Experimentally, Ba3Zr2S7 (P42/mnm) has a volume of 26.32 Å³/atom (153 K, diffraction). Ba3Zr2S7 (space group P42/mnm) was studied in HSEsol, where its mean atomic volume equals 26.0 A^3/atom.